DFT results

crystal & space group & system & theory & remark & result & measured \\
\hline
CaCdB2O5 & P1 & - & r2SCAN & - & ρ 4.06 g cm⁻³; energy relative to the most stable decomposition products 21 meV atom⁻¹; energy of cohesion 5.85 eV/atom & - \\
tetragonal K$_{3}$Li$_{2}$Au & #129 & - & r2SCAN & - & ρ 1.98 g cm⁻³; energy of cohesion 1.69 eV/atom; density of states at the Fermi level 0.521 per eV per atom & - \\
rhombohedral ScAlN$_{2}$ & #166 & strained +2.25% in shear between [0001] and [11$\bar{2}$0] & PBEsol on HSE06 bands + spin-orbit coupling & - & μ$_{n}$ (directional avg., T = 300 K) 512.0 cm²/(V s); directionally averaged hole mobility at 300 K 317.5 cm²/(V s) & - \\
Cs2NaInH6 & P-3m1 & - & r2SCAN & - & ρ 3.83 g cm⁻³; energy relative to the most stable decomposition products 7 meV atom⁻¹; energy of cohesion 2.09 eV/atom & - \\
hexagonal Ta$_{2}$WN$_{3}$ & #189 & - & AM05 & - & DOS near E$_{F}$ (about ±0.2 eV) 0.485 states/eV per atom & - \\
α-Fe$_{2}$O$_{3}$ & - & - & r2SCAN & - & calculated smallest direct gap 1.54 eV & smallest direct gap 2.58 eV (corundum, photoelectrochemical spectral response) \\
orthorhombic CsSn & #63 & - & optB88-vdW & - & cell volume per atom 51.3 Å^3/atom & CsSn (I41/acd): volume 45.51 Å³/atom (295 K, diffraction) \\
orthorhombic LiTa$_{2}$O$_{5}$(OH) & #31 & - & r²SCAN+rVV10 & - & cell volume per atom 10.5 Å^3/atom & - \\
tetragonal AlGaP$_{2}$ & #115 & - & revPBE+D3 & doubtful: it includes the strain energy of another functional's geometry & enthalpy of mixing ΔH$_{mix}$ from the F$\bar{4}$3m end members AlP and GaP 1.858 meV atom⁻¹ & - \\
Li2HfTaO4 & I-4m2 & - & r2SCAN & - & ρ 9.46 g cm⁻³; energy relative to the most stable decomposition products 300 meV atom⁻¹; energy of cohesion 6.15 eV/atom; density of states at the Fermi level 0.18 per eV per atom & - \\
tetragonal Ba$_{3}$Hf$_{2}$TiO$_{9}$ & #123 & - & PBEsol & - & calculated minimum direct band gap 2.011 eV & - \\
ThOF2 & Pm & - & r2SCAN & - & ρ 7.65 g cm⁻³; energy of cohesion 6.89 eV/atom & ThOF2 (phase not stated): density 9.1 g/cm³ \\